Computed values

We ran r2SCAN+U on CaNiMn2O5 (Pbcm) and found that its magnetic moment per atom is 0.00 μB per atom. When monoclinic NaSbS2 (C2/c) is calculated with HSE06, the magnetic moment per atom is 0.00 μB per atom. We ran r2SCAN on Li2Be2O3 (Pnnm) and found that its magnetic moment per atom is 0.00 μB per atom. We ran r2SCAN on NaCuNb2S4 (R-3m) and found that its magnetic moment per atom is 0.00 μB per atom. When LaScSe3 (Pnma) is calculated with HSE06, the magnetic moment per atom is 0.00 μB per atom. We ran r2SCAN+U on Li2NiF4 (Cmmm) (remark: the magnetic order is undecided) and found that its magnetic moment per atom is 0.00 μB per atom. When Ca4Si9O19F6 (P2) is calculated with r2SCAN, the magnetic moment per atom is 0.00 μB per atom. We ran r2SCAN+rVV10 on PtSi2O6 (P42/mnm) and found that its magnetic moment per atom is 0.00 μB per atom. We ran PBEsol on HoPd2Ge2 (P4/nmm) (remark: 4f moments left out) and found that its magnetic moment per atom is 0.00 μB per atom. We ran PBEsol on Na2NiCl4 (I41/amd) (+3% biaxial strain in the (001) plane) and found that its magnetic moment per atom is 0.29 μB per atom. We ran PBE on Ta2RuPd2 (Immm) and found that its magnetic moment per atom is 0.00 μB per atom. We ran r2SCAN+rVV10 on LiSm3SiS7 (P63) (remark: 4f moments left out) and found that its magnetic moment per atom is 0.00 μB per atom. We ran r2SCAN on MgSO4 (P21/c) and found that its magnetic moment per atom is 0.00 μB per atom. When imiterite Ag2HgS2 is calculated with r2SCAN, the magnetic moment per atom is 0.00 μB per atom. When Sr2UF8 (I4/mmm) is calculated with r2SCAN+rVV10, the magnetic moment per atom is 0.18 μB per atom. When CaZrMoH6 (F-43m) is calculated with r2SCAN, the magnetic moment per atom is 0.00 μB per atom. When (SeCl3)(SO3Cl) (P-3) is calculated with r2SCAN+D4, the magnetic moment per atom is 0.00 μB per atom. We ran r2SCAN on CoBe3Al2 (Pmna) and found that its magnetic moment per atom is 0.00 μB per atom. When RbNaPdH2 (P4/nmm) is calculated with r2SCAN, the magnetic moment per atom is 0.00 μB per atom. In experiments on ZnCr2S4 (Fd-3m), the saturation moment per atom is 0.8571 μB (single crystal, in a saturating field, 1.5 K, pulsed-field magnetisation). We ran PBE on spinel ZnCr2S4 (Fd-3m) and found that its magnetic moment per atom is 0.00 μB per atom. We ran r2SCAN on TaSeS (Cm) and found that its magnetic moment per atom is 0.00 μB per atom. When Li3CuS2 (P-4m2) is calculated with PBE, the magnetic moment per atom is 0.00 μB per atom. When NaVI3 (R-3) is calculated with r2SCAN, the magnetic moment per atom is 0.60 μB per atom. When LiMn2Ni2P12 (P21/m) is calculated with r2SCAN, the magnetic moment per atom is 0.05 μB per atom.